Simulation summary

| Crystal | Space group | System | experimental value | Theory | Calculated Eg^dir [eV] |
|---|---|---|---|---|---|
| trigonal CsZnBiF6 | P312 | biaxially strained by -1.5% in the (10-10) plane, cell otherwise fixed | - | rev-vdW-DF2 | 4.673 |
| tetragonal ordered Mg0.5Zn0.5O | P4/mmm | at 10 gigapascals | Mg0.5Zn0.5O (alloy, P63mc): band gap = 4.5 eV (film) | TPSS | 3.628 |
| Mg3ZnO4 | P4/nmm | -0.75% biaxial strain in the (001) plane | - | DD-RSH-CAM | 7.021 |
| monoclinic C2Br3N | P2_1/c | at 1.5 gigapascals | - | DD-PBE0 | 5.817 |